Calculated properties

* orthorhombic Ge$_3$SiO$_8$ [Cmmm]: r2SCAN meta-GGA cell volume per atom 8.9 Å^3/atom
* tetragonal GaAl$_4$P$_5$ [I$\bar{4}$m2]: r2SCAN meta-GGA cell volume per atom 20.4 Å^3/atom
* SrCaIr2O6 [C2/m]: r2SCAN meta-GGA cell volume per atom 11.8 Å^3/atom
* monoclinic CuAgAl$_2$S$_3$Te [Pm]: HSE06 hybrid DFT cell volume per atom 22.6 Å^3/atom
* monoclinic Mg$_2$Ge$_2$Se$_3$Te$_3$ [Cm], under biaxial strain of -2% in the (001) plane: r2SCAN+rVV10 cell volume per atom 26.5 Å^3/atom
* rhombohedral Ba$_3$Mo$_2$O$_9$ [R$\bar{3}$c]: HSE06 hybrid DFT cell volume per atom 14.8 Å^3/atom
* orthorhombic Pb$_2$BiVO$_6$ [Pnma]: r2SCAN meta-GGA cell volume per atom 17.4 Å^3/atom; vs experiment: Pb2BiVO6 (Pc): volume = 16.36 Å³/atom (diffraction)
* tetragonal Ni$_2$CuAl$_3$ [P4/mmm]: DFT (PBEsol) cell volume per atom 12.1 Å^3/atom
* β-TaNO [P2$_1$/c], under biaxial strain of +1.6% in the (010) plane: DFT (PBEsol) cell volume per atom 10.8 Å^3/atom; vs experiment: unstrained TaNO (P21/c): volume = 10.66 Å³/atom (diffraction)
* Fr2RbScF6 [Fm-3m]: r2SCAN meta-GGA cell volume per atom 21.1 Å^3/atom
* orthorhombic Rb$_2$CuAgHfTe$_4$ [C222]: r2SCAN meta-GGA cell volume per atom 33.7 Å^3/atom
* tetragonal YMgPd$_2$ [P4/mmm]: r2SCAN meta-GGA cell volume per atom 18.7 Å^3/atom
* monoclinic Ta$_2$PdNiSi$_4$ [Pm]: SCAN+rVV10 cell volume per atom 14.3 Å^3/atom
* cubic ErTl [Pm$\bar{3}$m]: DFT (PBEsol) cell volume per atom 26.6 Å^3/atom; vs experiment: volume = 25.64 Å³/atom (diffraction)
* monoclinic C$_{10}$H$_8$Br$_4$N$_2$Pt [Pc]: r2SCAN+rVV10 cell volume per atom 13.7 Å^3/atom
* tetragonal W$_2$MnPtNi$_2$ [P4mm], under biaxial strain of -1.6% in the (100) plane: PET-OMat-S (machine-learned potential) cell volume per atom 13.1 Å^3/atom
* orthorhombic La$_3$PdGa$_{10}$ [Pmmm]: r2SCAN meta-GGA cell volume per atom 21.0 Å^3/atom
* monoclinic Tl$_3$BiPu$_2$S$_6$ [C2/m]: r2SCAN+rVV10 cell volume per atom 26.9 Å^3/atom
* tetragonal NbCo$_4$Ti$_5$ [P4/mmm]: SevenNet-0 (machine-learned potential) (remark: doubtful: it relaxed to a cell whose proportions differ from the given one's by over 8%) cell volume per atom 14.1 Å^3/atom
* orthorhombic MnNiGe [Pnma]: r2SCAN meta-GGA cell volume per atom 13.2 Å^3/atom
* cubic NbO$_2$ [Pa$\bar{3}$]: r2SCAN meta-GGA cell volume per atom 10.8 Å^3/atom; vs experiment: NbO2 (I41/a): volume = 11.59 Å³/atom (diffraction)
* tetragonal Ag$_2$ZnGeSe$_4$ [I$\bar{4}$]: N12-SX cell volume per atom 25.0 Å^3/atom
* orthorhombic SiTeS [Ima2]: HSE06+D3 cell volume per atom 28.2 Å^3/atom
* orthorhombic Li$_8$Sb$_2$Po [Immm]: r2SCAN meta-GGA cell volume per atom 19.7 Å^3/atom